{"compound": "BiO40RhSn14Ti4", "space_group": "#2", "system": "pH: 7", "method": "a Pourbaix diagram (r2SCAN, with tabulated energies of ions and oxides)", "Pourbaix decomposition energy at pH 7 and 1.23 V [eV per atom]": 0.04, "mole fraction of constituent elements other than O and H leached or evolved as gas at 1.23 V, pH 7 [%]": 0.00, "V(O-containing solid products)/V(parent) at pH 7, E = 1.23 V": 1.0}
{"compound": "Au4Cs12K3", "space_group": "#229", "system": "pH: 7", "method": "a Pourbaix diagram (r2SCAN, with tabulated energies of ions and oxides)", "Pourbaix decomposition energy at pH 7 and 1.23 V [eV per atom]": 3.16, "mole fraction of constituent elements other than O and H leached or evolved as gas at 1.23 V, pH 7 [%]": 79, "V(O-containing solid products)/V(parent) at pH 7, E = 1.23 V": 0.0}
{"compound": "Ba2Bi2O5", "space_group": "P21/c", "system": "pH: 7", "method": "a Pourbaix diagram (r2SCAN, with tabulated energies of ions and oxides)", "Pourbaix decomposition energy at pH 7 and 1.23 V [eV per atom]": 0.39, "mole fraction of constituent elements other than O and H leached or evolved as gas at 1.23 V, pH 7 [%]": 50, "V(O-containing solid products)/V(parent) at pH 7, E = 1.23 V": 0.5}